Compound	Symmetry	System	Method	Remark	Result	experiment
BeCN2	I-4m2	-	DD-r²SCANH	-	computed energy gap 6.31 eV	-
ordered Zr0.75Ti0.25O2	I-42m	-	r2SCAN	-	calculated density 5.61 g/cm^3; energy relative to competing phases 22 meV/atom; cohesive energy Ec 7.32 eV per atom	-
Cu3Cl4	I-42m	-	B3LYP	-	calculated density 3.35 g/cm^3	-
RhZnGe	Pnma	-	r2SCAN	-	cell volume per atom 14.8 Å^3/atom	-
RbCoF4	Cm	-	r²SCAN+U	the magnetic order is undecided	total magnetic moment per atom 0.22 μB/atom	-
RuIrBeB2	I4mm	-	r²SCAN+rVV10	-	total magnetic moment per atom 0.00 μB/atom	-
K2NaNi3O6	P2/m	-	r²SCAN+U	-	ΔEf -1.21 eV per atom	-
Li2MgPt	Fm-3m	-	PBE	-	cell volume per atom 14.8 Å^3/atom	-
CaMg2As2	P-3m1	-	PBEsol	-	lowest Γ-point phonon frequency excluding acoustic modes (imaginary reported as negative) 110.7 1/cm; average electronic part of the relative permittivity 9.152; average lattice thermal conductivity at room temperature 5.790 W m-1 K-1; κ_lat ⊥ c at room temperature 6.035 W m-1 K-1; κL,c(300 K) 5.298 W m-1 K-1; mean κ_lat of the monoisotopic crystal at room temperature 5.856 W m-1 K-1	-
Be3(AsO4)2·2H2O	C2/c	-	r²SCAN+rVV10	-	cell volume per atom 9.6 Å^3/atom	volume = 9.80 Å³/atom (120 K, diffraction)
Ag2Cu2O3	I41/amd	-	a test of r²SCAN's magnetic order (no splitting calculated)	-	average altermagnetic spin splitting (HSE06) 0.000 eV	-
Hf2TaC3	P-3m1	-	PBE	-	density of states within about 0.2 eV of the Fermi energy 0.222 states/eV per atom	-
metacinnabar (mercury(II) sulfide)	-	(110) slab, 6.2 Å slab	PET-MAD-S 1.6 (machine-learned potential)	-	surface energy per unit area 0.28 J m⁻²	-
rock-salt CaS	Fm-3m	-	PBEsol	-	average electronic part of the relative permittivity 5.208; directionally averaged long-wavelength refractive index 2.282; Δn (ne − no) 0.000	-
ordered AlSb0.5P0.5	P3m1	-	PBEsol	-	ΔEf -0.25 eV per atom	-
half-Heusler LiMgSb	-	-	r²SCAN+rVV10	-	calculated density 3.55 g/cm^3; energy relative to competing phases 213 meV/atom; cohesive energy Ec 2.55 eV per atom	-
KCoO2	I-42d	-	PBE	-	maximum local moment m_max 2.06 μ_B; magnetization 0.00 T; spin polarization ratio at the Fermi energy (absolute value) 0.0 %; min(E_non-FM) − EFM -277 meV per magnetic atom	-
Ag2ZrBr6	C2/m	-	r²SCAN+rVV10	-	total magnetic moment per atom 0.00 μB/atom	-
matlockite-type lead bromide fluoride	-	-	HSE06+D3	-	computed energy gap 3.54 eV	-
MnPtAs	P4/nmm	-	PBE	-	maximum local moment m_max 3.69 μ_B; magnetization 0.93 T; spin polarization ratio at the Fermi energy (absolute value) 34 %; min(E_non-FM) − EFM 31 meV per magnetic atom	-
BaGeTeO6	P312	-	HSEsol	-	total magnetic moment per atom 0.00 μB/atom	-
CaYCuAs2	P63mc	-	r2SCAN	-	average screening-induced shift of the arsenic 3d5/2 level 0.25 eV	-
BaAgO2	P4/mmm	-	r2SCAN	-	total magnetic moment per atom 0.00 μB/atom	-
anti-Ruddlesden-Popper Ca4Sb2O	I4/mmm	-	r2SCAN	-	cell volume per atom 25.5 Å^3/atom	volume = 25.53 Å³/atom (diffraction)
VWP2	Imm2	wavelength: 633, thickness: 10	PBEsol	-	C* 6; solar absorptivity of a planar surface 48 %; T_vis (10 nm film) 21 %; bandwidth of hyperbolic dispersion 0.00 eV	-
caesium bismuth bromide	P-3m1	-	r²SCAN+rVV10	-	total magnetic moment per atom 0.00 μB/atom	-
rubidium auride	P63/mmc	-	r2SCAN	-	calculated density 6.26 g/cm^3; D(EF) 0.269 per eV per atom	RbAu (CsCl type, Pm-3m): density = 6.78 g/cm³
Ti2MoB2	Cmmm	-	PBEsol with the coupling to phonons	-	Sommerfeld constant γ 12.02 mJ/(mol K²)	-
(0001)-oriented lead metastannate surface	R-3	-	r²SCAN+rVV10	-	surface ionization potential (semilocal DFT) 5.19 eV; surface electron affinity (semilocal DFT) 1.78 eV	-
HgIn2SeS3	P1	-	r²SCAN+rVV10	-	cell volume per atom 26.2 Å^3/atom	-
Ni3Be	Pm-3m	-	r2SCAN	-	maximum local moment m_max 0.53 μ_B; magnetization 0.42 T; spin polarization ratio at the Fermi energy (absolute value) 56 %; min(E_non-FM) − EFM 43 meV per magnetic atom	-
rocksalt calcium monotelluride	-	-3% equibiaxial strain in (111)	PBE+rVV10L	-	cell volume per atom 30.9 Å^3/atom	unstrained CaTe (Fm-3m): volume = 31.93 Å³/atom (diffraction)